Computed values

LaOH [R-3m, rhombohedral] (on the lattice of AcOH) was studied in DFT-r2SCAN, where its ε(0) equals 21.
CrFeCoO4 [Imma, orthorhombic] was studied in r2SCAN+U and HSE06, where its ε(0) equals 10.
BiCaBaSbO6 [R3, rhombohedral] was studied in r2SCAN+D3(BJ)-ATM, where its ε(0) equals 23.
Within DFT-PBEsol, brownmillerite In2Sr2O5 [Ima2, orthorhombic] (+2% uniaxial strain along [001]) (remark: doubtful) is found to have an ε(0) of 14.
Within r2SCAN and HSE06, GdLiO2 [Pnma, orthorhombic] is found to have an ε(0) of 16.
Measurements on YBa2SbO6 (Fm-3m) find a static permittivity of 25 (cubic). Within DFT-r2SCAN, double perovskite YBa2SbO6 is found to have an ε(0) of 22.
Within r2SCAN+U and HSE06, CoSiO3 [Pbca, orthorhombic] is found to have an ε(0) of 8.
Within r2SCAN and r2SCAN+rVV10, Sb2AsS2 [C2/m, monoclinic] is found to have an ε(0) of 87.
In2CaP2 [R-3m, rhombohedral] was studied in r2SCAN and r2SCAN+rVV10, where its ε(0) equals 17.
Experiment gives HfSiO4 (I41/amd) a static permittivity of 9.71 (powder, LCR meter at 1 MHz). Within DFT-HSE06, hafnon (HfSiO4) is found to have an ε(0) of 11.
B2CS [I-42d, tetragonal] was studied in DFT-r2SCAN, where its ε(0) equals 9.
Within DFT-PBEsol, Ca6GeO8 [Fm-3m, cubic] is found to have an ε(0) of 13.
Within DFT-r2SCAN, NaBC [P63/mmc, hexagonal] is found to have an ε(0) of 11.
Within DFT-PBEsol, Ga2S2Te [Cc, monoclinic] is found to have an ε(0) of 12.
When unstrained Si3N4 (α, P31c) is measured, the static permittivity is 7.68 (CVD, at 35 GHz, density 3.15 g/cm3). Within DFT-PBEsol, alpha-Si3N4 [P31c, trigonal] (+2.25% shear strain between [0001] and [11-20]) is found to have an ε(0) of 8.
NbLu2KO6 [C2/m, monoclinic] was studied in DFT-r2SCAN, where its ε(0) equals 17.
Al2InSc2N5 [I4mm, tetragonal] was studied in DFT-PBEsol (remark: doubtful), where its ε(0) equals 116.
corundum-type In2O3 was studied in DFT-r2SCAN, where its ε(0) equals 12.
Cd3BeSe4 [P-43m, cubic] was studied in r2SCAN+D4, where its ε(0) equals 10.
Within DFT-r2SCAN, CdBeS2 [I-42d] is found to have an ε(0) of 9.
Within DFT-PBEsol, AuCsClF2 [C2/m, monoclinic] is found to have an ε(0) of 5.
Within r2SCANh, SnHg2SiP4 [I-4, tetragonal] is found to have an ε(0) of 16.
In experiments on Nb3LiO8 (P21/c), the static permittivity is 34. Nb3LiO8 [Cm, monoclinic] was studied in DFT-r2SCAN, where its ε(0) equals 29.
elpasolite Cs2LiYCl6 [Fm-3m] was studied in r2SCAN and r2SCAN+rVV10, where its ε(0) equals 8.